We ran DFT (r2SCAN) on Heusler HfAu2In and found that its volume per atom is 19.1 Å3/atom. Experimentally, it has a volume of 17.28 Å³/atom (diffraction). When the (10-10) facet of hexagonal Zr6PtSb2 (P-62m, No. 189) (terminated by Zr over Sb) is calculated with DFT (r2SCAN), the outward shift δz of outer Zr atoms with respect to mid-slab is -0.34 Å. We ran DFT (r2SCAN) on Pr5Co2B6 (R-3m) and found that its electron count per formula unit in the interstitial region is 0.21. We ran HSE06 with spin–orbit coupling on negative charge carriers (e⁻) in monoclinic La2AuAs2O (C2/m, No. 12) and found that its Seebeck coefficient at 900 K and a carrier concentration of 1e+18 cm⁻³ is -22 μV K⁻¹, its Seebeck coefficient at 900 K and a carrier concentration of 1e+19 cm⁻³ is -104 μV K⁻¹, its Seebeck coefficient at 900 K and a carrier concentration of 1e+20 cm⁻³ is -224 μV K⁻¹ and its Seebeck coefficient at 900 K and a carrier concentration of 1e+21 cm⁻³ is -86 μV K⁻¹.